Within PBEsol, Mg2Sc6NO [Fm-3m] is found to have a formation energy of -1.09 eV/atom.
Within r²SCAN+U, Ag2Ni3F8 [C2/m] is found to have a formation energy of -1.92 eV/atom.
Within LDA, Ti3N4 [Pnma] (remark: doubtful: it includes the strain energy of another functional's geometry) is found to have a formation energy of -1.81 eV/atom.
Within RPA@r²SCAN, NaCl-type ScSb is found to have a formation energy of -1.05 eV/atom. Experimentally, ScSb (Fm-3m) has a formation enthalpy of -224 kJ/mol (298 K, direct synthesis calorimetry).